Simulation summary

CaSrO2 (R-3m), biaxial ε∥ = -2%, (0001) plane | DFT-HSE06 | calculated Eg^dir 5.149 eV | mh* (harmonic average over directions) 0.882 mₑ | energy difference ΔE with respect to the unstrained lattice 8.621 meV atom⁻¹ | average in-plane stress (tensile positive) -4.505 GPa
Sn2NaRbCl6 (R3) | B3PW91 | calculated Eg^dir 4.492 eV
C28H16N2 (C2/c), at 1.5 GPa | HSE06+D3(BJ) | calculated Eg^dir 2.169 eV
KCsH2S2 (Pm), (100)-plane biaxial strain: +2%, cell clamped out of plane | DFT-r2SCAN | calculated Eg^dir 3.454 eV
CaPdP2O6 (R3) | DFT-r2SCAN | calculated Eg^dir 1.423 eV
Hf2SSe3 (P3m1), -2% biaxial strain in the (0001) plane | r2SCAN+D3(BJ) | calculated Eg^dir 1.506 eV; vs observed: unstrained Hf2SSe3 (alloy, P-3m1): band gap = 1.35 eV (300 K, optical absorption edge)
Al2Ga3InAs6 (Pmm2) | DFT-PBEsol | calculated Eg^dir 0.497 eV
PtFr2H4 (I4/mmm) | DFT-HSE06 | calculated Eg^dir 3.442 eV | mh* (harmonic average over directions) 5.229 mₑ | Hill shear modulus 4.77 GPa | polycrystalline Young's modulus (Hill) 12.68 GPa | single-crystal elastic constant C11 15.52 GPa | single-crystal elastic constant C12 9.91 GPa